DFT results

Calculations on Y4BiAs2Te (P2/m) with r2SCAN+rVV10 yield a free-carrier plasma energy without interband screening of 3.45 eV, a minimum unscreened ħω_p over polarizations of 3.18 eV, a lowest plasmon frequency of 15.84 eV, a solar absorptance of an opaque sample of 64 %, a VLT (10 nm film) of 45 % and a width of the hyperbolic frequency range of 0.00 eV.

With r2SCAN+rVV10, we obtain for PaS2I (Pmmn) (300 K) a v_median of heat carriers along the axis of largest κ of 1.4 km s⁻¹ and a median relaxation time of heat-carrying phonons along the highest-κ direction of 17 ps.

Calculations on Rb2GaAlTe4 (Fddd) with r2SCAN+rVV10 yield a volume of 38 Å³ per atom.

With r2SCAN+rVV10, we obtain for ZrAsTe (010) (Immm) a γ_surf of 0.6 J m⁻².

Calculations on L12 FePt3 (Pm-3m) with r2SCAN+D4 (remark: in its own antiferromagnetic order) yield a net spin moment of 0.0 μ_B/atom. Measurements on FePt3 (disordered, Fm-3m) find a saturation moment per atom of 1 μB (disordered by plastic deformation, 24.9 at.% Fe).

Calculations on PtCrRhO6 (P-31c) with r2SCAN yield a stiffness coefficient c11 of 379 GPa, a stiffness coefficient c12 of 198 GPa, a stiffness coefficient c13 of 192 GPa, a stiffness coefficient c33 of 273 GPa, a stiffness coefficient c44 of 160 GPa and a stiffness coefficient c15 of -17.5 GPa.

With r2SCAN, we obtain for CsSmCdS3 (Cmcm) a bulk modulus B_0 of 27 GPa.

With r2SCAN, we obtain for Ba7Cu3H17 (P31c) an electron occupation of the 5p subshell per barium atom of 6.0, a barium 5p band centre (filled states only, valence band top at zero) of -12.62 eV, an electron occupation of the 3d subshell per copper atom of 9.8, a copper 3d band centre (filled states only, valence band top at zero) of -1.87 eV, an electron occupation of the 1s subshell per hydrogen atom of 1.6 and a hydrogen 1s band centre (filled states only, valence band top at zero) of -2.46 eV.

With r2SCAN with HSE06 band edges, we obtain for Ca vacancy in Ca3Al2O6 (I4/mmm) (site 4e at 0 0 0.18) (remark: further charges may be stable) a N_unpaired (q = -1) of 1 and a N_unpaired (q = -2) of 0.00.

Calculations on Sc7BCl12 (R3) with r2SCAN yield a largest magnetic moment from the spin density integrated over an atomic sphere of 0.32 μ_B.

With r2SCAN+rVV10, we obtain for TiTc(111) deposited on cubic ZnS(111)A, fit 2 (remark: this method failed a lab check: work of separation) a work of interfacial separation of 2.42 J m⁻².

Calculations on Fe(CO3)(SO4) (P-1) with r2SCAN+U+rVV10 yield a stiffness coefficient c24 of -1.6 GPa, a stiffness coefficient c25 of -0.7 GPa, a stiffness coefficient c26 of -8.8 GPa, a stiffness coefficient c34 of 3.2 GPa, a stiffness coefficient c35 of 0.6 GPa and a stiffness coefficient c36 of 0.1 GPa.

Calculations on BiNbSe4 (P2/c) with r2SCAN+rVV10 yield a volume of 27 Å³ per atom.

Calculations on Mg4CoIn (Immm) with r2SCAN yield a shear modulus G of 25.3 GPa, a tensile modulus of 64.6 GPa, a Poisson's ratio (μ) of 0.28, a calculated density of 3.69 g/cc, an inverse volume compressibility of 48.0 GPa and a universal anisotropy index A^U of 1.4.

Calculations on Ca2ScNbO6 (P21/c) with r2SCAN yield a Fröhlich coupling constant α for electrons of 2.59, an electron polaron binding energy E_p of 215 meV and an average energy of the polar longitudinal-optic modes of 80 meV.

Calculations on Na2LiSbCl6 (R3) with r2SCAN + SOC yield a spin-orbit-induced spin splitting in the valence band of 4 meV, a spin splitting of the conduction band of 20 meV and a spin-splitting coefficient α_CB of 0.17 eV Å.

Calculations on Sc4Bi2PSe (P2/m) with r2SCAN yield a mean Sc Bader volume of 11.9 Å³, a mean Bi Bader volume of 38.0 Å³, a mean P Bader volume of 30.4 Å³ and a mean Se Bader volume of 30.6 Å³.

Calculations on Ta4Nb2Mo3W3 (I4/mmm) with LDA (remark: doubtful: it includes the strain energy of another functional's geometry) yield a ΔE_mix vs. P4/mmm Ta2NbMo3 and P4/mmm Ta2NbW3 of 0.846 meV/atom.

With r2SCAN, we obtain for NaSr3RuO6 (R-3c) a net spin moment of 0.0 μ_B/atom.

Calculations on Cr4OF11 (C2) (300 K) with r2SCAN+U yield a lattice contribution to the thermal conductivity of 13 W/m-K, an isotope-pure lattice thermal conductivity (LTC) of 13 W/m-K, a lattice thermal conductivity including grain-boundary scattering (100 nm grains) of 9.1 W/m-K, a phonon thermal diffusivity of 4.7 mm²/s, an isochoric heat capacity per unit volume of 2.86 MJ/(m³ K) and a heat-capacity-weighted mean anharmonic linewidth relative to frequency (%) of 1.4.

Calculations on NbFe2Pt8 (C2/m) with r2SCAN yield a V_zz at the Nb nucleus of -1.19 ×10²¹ V/m², a η of the EFG at Nb of 0.31, a Nb quadrupolar coupling magnitude of 9.19 MHz, a max. NQR freq. (Nb) of 1.52 MHz, a V_zz at the Fe nucleus of 0.96 ×10²¹ V/m² and a η of the EFG at Fe of 0.92.

Calculations on Sr3TiVO7 (I4mm) with r2SCAN+U yield a V_zz at the Ti nucleus of -0.40 ×10²¹ V/m², a η of the EFG at Ti of 0.00, a Ti quadrupolar coupling magnitude of 2.38 MHz, a max. NQR freq. (Ti) of 0.509 MHz, a V_zz at the V nucleus of 6.15 ×10²¹ V/m² and a η of the EFG at V of 0.00.

Calculations on scheelite-type scandium vanadate (I41/a) with r2SCAN yield a shear modulus G of 52 GPa and a tensile modulus of 143 GPa.

Calculations on Cs2CaTa6Cl18 (R-3) with r2SCAN shifted to the HSE06 gap yield an index of refraction at 589 nm for light polarized perpendicular to the c-axis of 3.86 and a refractive index along the c axis at 589 nm of 3.62.

With PBEsol+DMFT, we obtain for a neutral Se vacancy (next to 3 V) in V3FeGaSe8 (R3m) (26-atom cell) a maximum long-time d-shell magnetic moment in the paramagnetic phase of 2.695 μ_B and a highest instantaneous on-site magnetic moment of the d electrons of 2.910 μ_B.

With LDA, we obtain for PbCN2 (Pnma) a volume of 15 Å³ per atom. When PbCN2 (Pna21) is measured, the volume is 15.75 Å³/atom (diffraction).

Calculations on BaNi2Ge (011) (Pmmn) (terminated by Ba over Ni) with r2SCAN yield an out-of-plane displacement of outer barium atoms (positive away from the slab centre) of -0.06 Å.

With r2SCAN, we obtain for ScRu4ZnGa2 (P4/mmm) a heat of formation of -0.3 eV per atom.

With HSE06, we obtain for Mg on Zr's site next to Ta on Zr's site in monoclinic ZrO2 (P21/c) a pair binding energy for Fermi level in the middle of the gap (isolated defects minus complex) of 0.51 eV, a pair binding energy for Fermi level at the conduction band minimum (isolated defects minus complex) of 0.11 eV and a pair binding energy for neutral defects (isolated defects minus complex) of 3.21 eV.

With PBEsol, we obtain for Ba3Pt2AuAs3 (R32) an isotropic aggregate V_S of 1.842 km s⁻¹ and an elastic Debye temperature θ_D of 207.8 K.

Calculations on Hf5ZrC4N2 (C2/m) with BEEF-vdW yield a DOS within ~0.4 eV of E_F of 0.168 states/eV per atom.

With PBEsol, we obtain for Sc3Ti3C5 (Cm) (remark: the magnetic order is undecided) a largest site-resolved magnetic moment of 0.05 μ_B, a saturation magnetization of 0.07 T and a Fermi-level spin polarization magnitude of 65 %.